DFT results

Calculations on GaMgY<sub>4</sub>Zn<sub>2</sub> (space group R-3m, no. 166) with DFT-r2SCAN yield a volume-normalized absorption cross section of a small nanosphere in water (400–700 nm) of 15 μm²/μm³ and a volume-normalized absorption cross section of a small nanosphere in water (700–1350 nm) of 5.6 μm²/μm³.
With DFT-r2SCAN, we obtain for Fe<sub>3</sub>Pd<sub>2</sub> (space group P4/mmm, no. 123) a density ρ of 9.44 g/cc.
With DFT-r2SCAN, we obtain for the AlGa<sub>2</sub>LaPt (001) surface (space group Imm2, no. 44) (a half-occupied layer of La termination above Ga and, on the other side, a half-occupied layer of La termination above Pt) a surface energy averaged over both terminations of 1.60 J m-2 and a mean direction-averaged surface stress (tensile positive) of 0.5 N/m.
Calculations on fcc Al(111) on orthorhombic ZrSi(001), lattice match 2 with r2SCAN+rVV10 yield a work of separation of 2.39 J m-2, a minimum distance across the interface d<sub>min</sub> of 2.62 Å and a work function of the film minus that of the substrate of 0.563 eV.
With DFT-r2SCAN, we obtain for LaMg2Pd4Zn (space group R-3m) a volume-normalized absorption cross section of a small nanosphere in water (400–700 nm) of 26 μm²/μm³ and a volume-normalized absorption cross section of a small nanosphere in water (700–1350 nm) of 3.8 μm²/μm³.
Calculations on the AgF<sub>5</sub>Si (110) surface (space group C2/c, no. 15) (F termination above Ag, from the bulk band edges) with DFT-r2SCAN yield a surface ionization energy of 7.43 eV.
With r2SCAN+rVV10, we obtain for LaS<sub>4</sub>Tl<sub>2</sub>Y (space group P2/m, no. 10) an yttrium 4d occupation number per atom of 1.7, a sulfur 3p occupation number per atom of 4.7 and a sulfur 3p band centre (filled states only, valence band top at zero) of -2.32 eV.
With DFT-r2SCAN, we obtain for Ge<sub>3</sub>Ir<sub>4</sub>La<sub>2</sub>Sc (space group P-4m2, no. 115) a zz component of the La electric-field-gradient tensor in its principal axis system of 6.57 ×10²¹ V/m², a La quadrupolar asymmetry parameter η<sub>Q</sub> of 0.84, a magnitude of the La quadrupole coupling constant of 32.7 MHz, a highest nuclear quadrupole resonance frequency of lanthanum of 6.48 MHz, a zz component of the Sc electric-field-gradient tensor in its principal axis system of 1.38 ×10²¹ V/m² and a Sc quadrupolar asymmetry parameter η<sub>Q</sub> of 0.00.
Calculations on AuNiZn<sub>4</sub> (space group C2/m, no. 12) with DFT-r2SCAN yield an average QTAIM charge of Ni of -0.22 e, an average QTAIM charge of Au of -0.85 e and an average QTAIM charge of Zn of 0.27 e.
With DFT-r2SCAN, we obtain for BaO<sub>6</sub>PbW (space group P312, no. 149) (2 GPa) (remark: without LO-TO splitting) a highest-frequency Γ mode without LO–TO splitting of 774 cm⁻¹.
Calculations on δ-AuSn with DFT (LDA) yield a softest optical mode frequency at q = 0 (negative if unstable) of 54.30 cm⁻¹.
With DFT-HSE06, we obtain for In4AlN3As2 (space group Cm) (+2% uniaxial strain along [010]) a theoretical band-gap energy of 0.00 eV.
With DFT-r2SCAN, we obtain for ScHf2Ga2 (space group P4/mbm) a zz component of the Sc electric-field-gradient tensor in its principal axis system of 1.69 ×10²¹ V/m², a Sc quadrupolar asymmetry parameter η<sub>Q</sub> of 0.00, a magnitude of the Sc quadrupole coupling constant of 8.99 MHz, a highest nuclear quadrupole resonance frequency of scandium of 1.93 MHz, a zz component of the Hf electric-field-gradient tensor in its principal axis system of 9.36 ×10²¹ V/m² and a Hf quadrupolar asymmetry parameter η<sub>Q</sub> of 0.09.
Calculations on AlCo<sub>5</sub> (space group Cmmm, no. 65) with DFT-PBEsol yield a magnetization M of 1.08 Bohr magnetons per atom.
Calculations on AsCs<sub>2</sub>Sb (space group Imm2, no. 44) with r2SCAN+rVV10 yield a ΔE(VB1–VB2) of 1.83 eV.
Calculations on Cd3Zn2TeSe4 (space group Imm2) with at 0 K, r2SCAN+rVV10 yield a max. clamped EO coefficient r<sub>ij</sub> of 4.07 pm/V, a constant-strain EO figure of merit n³r in the most favorable direction of 74.0 pm/V and a highest ratio of constant-strain n³r to relative permittivity along the field of 7.25 pm/V.
With HSE12s, we obtain for the copper germanium sulphide (010) surface (space group Fdd2, no. 43) (film thickness 16.7 Å) a theoretical band-gap energy of 1.59 eV. Experimentally, bulk Cu2GeS3 (Cc) has a band gap of 1.59 eV (exciton photoluminescence).
With r2SCAN with HSE06 band edges, we obtain for the point defect N<sub>Sn</sub> in magnesium tin nitride (space group I-42d, no. 122) a no. of unpaired electrons for defect charge 0 of 1.
Calculations on the Mo<sub>5</sub>NbTa<sub>4</sub> (110) surface (space group P4/mmm, no. 123) (film thickness 6.8 Å) with HSEsol (remark: doubtful: it includes the strain energy of another functional's geometry) yield a surface energy of 3.30 J m-2.
With r2SCAN+rVV10, we obtain for As<sub>2</sub>Cs<sub>2</sub>Sn (space group Ibam, no. 72) a theoretical a<sub>V</sub> (lowest direct gap) of -3.98 eV and a bulk modulus of 19.4 GPa.
Calculations on Cs<sub>3</sub>H<sub>6</sub>Mn (space group Fm-3m, no. 225) with DFT-r2SCAN yield a DOS at E<sub>F</sub> of 0.22 per eV per atom.
Calculations on CmPoBr (space group P4/nmm) with r2SCAN+rVV10 yield a depth of the other spin channel's band edge below the valence band maximum of 0.34 eV and a CBM offset between the two spin channels of 0.42 eV.
Calculations on the point defect Vac<sub>Te</sub> in Na<sub>3</sub>NdSc<sub>2</sub>Te<sub>6</sub> (space group C2/m, no. 12) (Wyckoff 8j, (x, y, z) = (0.25, 0.18, 0.27), defect E<sub>f</sub> minimized over growth conditions) with r2SCAN+rVV10 with HSE06 band edges (remark: further charges may be stable) yield a formation energy (charge +2, Fermi level at VBM) of -0.93 eV, a formation energy (charge +1, Fermi level at VBM) of 0.47 eV and a formation energy (charge 0, Fermi level at VBM) of 1.96 eV.
Calculations on Si/Si0.21875Ge0.78125 on Si0.6875Ge0.3125(001) with HSE06+SOC yield a conduction band lineup (second layer measured from the first layer) of 0.483 eV, a valence band lineup (first layer measured from the second layer) of -0.660 eV, a theoretical band gap E<sub>g</sub> of the first layer of 0.918 eV and a theoretical band gap E<sub>g</sub> of the second layer of 0.741 eV.
Calculations on C<sub>4</sub>H<sub>6</sub>O<sub>2</sub>Se<sub>2</sub> (space group P-1, no. 2) with r2SCAN+D4 yield a hole effective mass (harmonic mean over directions) of 3.258 m_0.
With DFT-r2SCAN, we obtain for Al<sub>2</sub>Mn (space group Cmmm, no. 65) an unscreened intraband plasma energy of 3.24 eV, a smallest principal Drude plasma energy ħω_p of 2.25 eV, a lowest bulk plasmon energy of 17.10 eV, an absorptance averaged over the solar spectrum in the opaque limit of 40 %, a daylight transmittance of a 10 nm film of 16 % and a hyperbolic bandwidth of 0.00 eV.
With r2SCAN+SOC, we obtain for CaMg<sub>2</sub>O<sub>7</sub>Ti<sub>2</sub> (space group Imm2, no. 44) a r2SCAN E<sub>g</sub> w/ SOC of 2.78 eV.
Calculations on BiF<sub>6</sub>Mn (space group R-3, no. 148) (lattice fixed to that of BiRuF<sub>6</sub>) with DFT-PBEsol yield a magnetization M of 0.50 Bohr magnetons per atom.
Calculations on Cl<sub>3</sub>ITl<sub>4</sub> (space group Cmmm, no. 65) with r2SCAN+rVV10 yield a chlorine 3p band centre (filled states only, valence band top at zero) of -2.44 eV.
With r2SCAN+rVV10, we obtain for Br<sub>8</sub>Ga<sub>2</sub>PaPb (space group P2/m, no. 10) a local magnetic moment on Pa of 0.97 Bohr magnetons.
With DFT-r2SCAN, we obtain for AgCu<sub>2</sub>Pd<sub>4</sub> (space group R-3m, no. 166) an ω<sub>p</sub> of 5.97 eV, a root-mean-square Fermi velocity of 5.35 ×10⁵ m/s, a ρ<sub>0</sub> × λ of 8.55 ×10⁻¹⁶ Ω m², a minimum plasma frequency of 4.65 eV, a maximum plasma frequency of 6.53 eV and a resistivity–mean free path product along the best axis of 6.79 ×10⁻¹⁶ Ω m².
Calculations on 1T-PtS2 (space group P-3m1) (+1.5% biaxial strain in the (10-10) plane) with GFN1-xTB (tight binding) yield an atomic volume of 17.6 Å³ per atom. Experimentally, unstrained PtS2 (P-3m1) has a volume of 18.26 Å³/atom (diffraction).